{"formula": "C6H6O4", "sg": "P2_1", "case": "at 1 GPa", "measured": "C6H6O4 (P21) at ambient pressure: volume 9.73 Å³/atom (173 K, diffraction)", "xc": "SevenNet-0+D3(BJ) (machine-learned potential)", "volume [Å³/atom]": 8.8}
{"formula": "Se2TlY", "sg": "R-3m", "xc": "r²SCAN+rVV10", "C11 [GPa]": 82.9, "C12 [GPa]": 23.4, "C13 [GPa]": 30.6, "C33 [GPa]": 78.4, "C44 [GPa]": 30.3, "C14 [GPa]": 12.1}
{"formula": "MoRuTi2", "sg": "P4/mmm", "xc": "r²SCAN", "modulus of rigidity [GPa]": 78.2, "tensile modulus [GPa]": 208, "Poisson ratio (ν)": 0.33, "ρ [g cm⁻³]": 8.08, "bulk modulus (K) [GPa]": 204, "universal anisotropy": 0.17}
{"formula": "LiZnSnSbO6", "sg": "Pnn2", "case": "(100) surface", "xc": "band alignment in G0W0 (on r²SCAN's bands)", "remark": "a learned potential puts a cut that couldn't be used 0.35 J/m² lower", "E_vac − E_VBM at the G0W0 level [eV]": 9.46, "surface one-shot GW electron affinity at the most stable facet [eV]": 5.03}